Ba3AsN in #194
functional: HSE06
calculated bandgap: 1.46 eV

ScGa3Al2 in #65
functional: r²SCAN
calculated bandgap: 0.00 eV

Zn2SeS in #160
functional: HSE06
calculated bandgap: 2.62 eV

CaHgSi in #63
functional: r²SCAN
calculated bandgap: 0.00 eV

ε-Fe2C in #162
functional: HSE06
calculated bandgap: 0.00 eV

Fe4Ni15Sb in #123
functional: r²SCAN
calculated bandgap: 0.00 eV

Na2TiS3 in #12
functional: HSE06
calculated bandgap: 2.06 eV

Mg2IrGe in P63/mmc
functional: r²SCAN
calculated bandgap: 0.00 eV

Ni2AgCu5 in #12, +2% strain applied along the [001] axis
functional: HSE06
calculated bandgap: 0.00 eV

Nb2BiS6 in #12, under biaxial strain of -1.5% in the (001) plane
functional: HSE12s
calculated bandgap: 0.00 eV

CuRuO4 in #30
functional: r²SCAN
calculated bandgap: 0.00 eV

SnTiO3(010) slab in #11, thickness t = 7.5 Å
functional: r2SCAN+rVV10
calculated bandgap: 2.83 eV
experimental value: bulk SnTiO3 (R-3): band gap 1.82 eV (powder, diffuse reflectance)